Calculated properties

Compound; Symmetry; Functional; Remark; Result; lab value
Ba2Co3O6(O2); #121; HSE06; -; "site magnetic moment (max.) 2.88 μ_B; magnetization 0.25 T; E(lowest non-FM order) − E(FM) -187 meV per magnetic atom"; -
K2CrO3; #15; r2SCAN+U; the magnetic order is undecided; "site magnetic moment (max.) 1.57 μ_B; magnetization 0.25 T; E(lowest non-FM order) − E(FM) 0.0 meV per magnetic atom"; -
Al3ReO6; R-3; r²SCAN; -; "site magnetic moment (max.) 0.41 μ_B; magnetization 0.00 T; E(lowest non-FM order) − E(FM) -62 meV per magnetic atom"; -
Co2FeAl; P4/mmm; r²SCAN; -; "site magnetic moment (max.) 3.00 μ_B; magnetization 1.32 T; spin polarization ratio at the Fermi energy (absolute value) 55 %; E(lowest non-FM order) − E(FM) 5 meV per magnetic atom"; "Co2FeAl (Fm-3m): saturation magnetisation = 1.23 T (bulk); CoFe0.5Al0.5 (Pm-3m): ordered moment = 2.68 μB (film, 10 nm, for Fe, 300 K, XMCD sum rules)"
ZrTiPd; #38; r2SCAN+rVV10; the magnetic order is undecided; "site magnetic moment (max.) 0.36 μ_B; magnetization 0.05 T; spin polarization ratio at the Fermi energy (absolute value) 2 %; E(lowest non-FM order) − E(FM) 1 meV per magnetic atom"; -
ZrCoNi2Be2; Cmmm; r²SCAN; -; "site magnetic moment (max.) 0.94 μ_B; magnetization 0.00 T; spin polarization ratio at the Fermi energy (absolute value) 0.00 %; E(lowest non-FM order) − E(FM) -23.2 meV per magnetic atom"; -
Zn11Ni9Al2O22(OH)2; C2/m; r2SCAN+U; -; "site magnetic moment (max.) 1.68 μ_B; magnetization 0.00 T; E(lowest non-FM order) − E(FM) -7 meV per magnetic atom"; -
Fe2Pd4SeS3; Cm; r²SCAN; -; "site magnetic moment (max.) 2.49 μ_B; magnetization 0.00 T; spin polarization ratio at the Fermi energy (absolute value) 0.00 %; E(lowest non-FM order) − E(FM) -148.5 meV per magnetic atom"; -
Sr3Ni7N4; #71; r²SCAN; the magnetic order is undecided; "site magnetic moment (max.) 0.58 μ_B; magnetization 0.10 T; spin polarization ratio at the Fermi energy (absolute value) 32 %"; -